Compound & Symmetry & System & Functional & Resistivity ρ at 300 K [micro-ohm cm] & observed \\
\hline
CaIn$_{2}$Pt & #63 & - & DFT (r2SCAN) & 15.0 & resistivity 20 μΩ cm (295 K) \\
TiNb2Mo2N5 & P3m1 & - & DFT (r2SCAN) & 71.3 & - \\
Ni$_{2}$SiY$_{2}$ & #71 & - & DFT (PBEsol) & 43.1 & - \\
Ca$_{2}$NiPt$_{2}$ & #71 & - & DFT (r2SCAN) & 14.0 & - \\
NSc$_{2}$ & #186 & - & DFT (r2SCAN) & 40.4 & - \\
L12 InMg$_{3}$ & #221 & - & DFT (r2SCAN) & 6.3 & - \\
Ga$_{2}$Ni$_{6}$Y$_{3}$ & #229 & - & DFT (r2SCAN) & 99.0 & - \\
NbPdPtRh & #119 & - & DFT (r2SCAN) & 20.7 & - \\
Ru$_{7}$W & #187 & - & DFT (r2SCAN) & 14.0 & - \\
LaO$_{4}$Sc$_{2}$ & #63 & - & DFT (r2SCAN) & 56.7 & - \\
RuTaW$_{2}$ & #6 & - & DFT (r2SCAN) & 33.0 & - \\
Er$_{2}$Rh$_{3}$Si & #166 & - & DFT (r2SCAN) & 25.0 & - \\
GaMg$_{2}$Sn & #139 & on the lattice of Mg2AlSn & DFT (r2SCAN) & 9.1 & - \\
HoIn$_{2}$ & #65 & - & DFT (r2SCAN) & 22.6 & - \\
Ca2ReC2 & Pnma & - & DFT (r2SCAN) & 50.1 & - \\
GaPd$_{7}$ & #225 & - & DFT (r2SCAN) & 22.6 & - \\
MgZn2-type CeOs$_{2}$ & - & - & PBEsol + SOC & 110.0 & - \\
MoN$_{2}$Ti & #174 & - & DFT (r2SCAN) & 33.2 & - \\
Al$_{8}$Ca$_{3}$Y & #156 & - & DFT (r2SCAN) & 23.0 & - \\
ordered Zr$_{0.5}$Ti$_{0.5}$N & #166 & - & DFT (r2SCAN) & 20.0 & - \\
Al$_{3}$RhRu$_{3}$Ta & #38 & - & DFT (r2SCAN) & 10.8 & - \\
CaNiSn$_{3}$ & #107 & - & DFT (PBEsol) & 24.3 & - \\
Al$_{2}$Cu$_{2}$PtRhTi$_{2}$ & #115 & - & DFT (PBEsol) & 76.6 & - \\
IrTi$_{3}$ & #63 & - & DFT (PBEsol) & 32.2 & - \\